Computed values

According to HSE06 hybrid DFT, Cs2CuNbTe4 in Fddd, #70 has a calculated least direct gap of 1.76 eV and a calculated band gap with spin-orbit coupling of 1.34 eV. According to HSE06 hybrid DFT, MnFe2Br8 in C2/m, #12 has a calculated least direct gap of 2.60 eV. According to HSE06 hybrid DFT, Al2Ge5O13 in P-1, #2 has a calculated least direct gap of 4.83 eV. As measured, AlVTe2O8 (P21/c) has a band gap of 2.9 eV (UV-vis diffuse reflectance). According to HSE06 hybrid DFT, AlVTe2O8 in P21/c, #14 (on the r2SCAN+rVV10 structure) has a calculated least direct gap of 3.94 eV. At the HSE06 hybrid DFT level, BaPdP in P21/c shows a calculated least direct gap of 0.82 eV and a calculated band gap with spin-orbit coupling of 0.49 eV. At the HSE06 hybrid DFT level, CsInSn2F8 in P-1, #2 shows a calculated least direct gap of 4.46 eV, a calculated band gap with spin-orbit coupling of 4.41 eV and a calculated least direct gap with spin-orbit coupling of 4.45 eV. At the HSE06 hybrid DFT level, K2C3O5N4 in P21/c, #14 shows a calculated least direct gap of 2.66 eV and a calculated band gap with spin-orbit coupling of 2.66 eV. According to r2SCAN meta-GGA, Ba3CeTh2N6 in C2/m has a calculated least direct gap of 0.37 eV and a calculated band gap with spin-orbit coupling of 0.20 eV.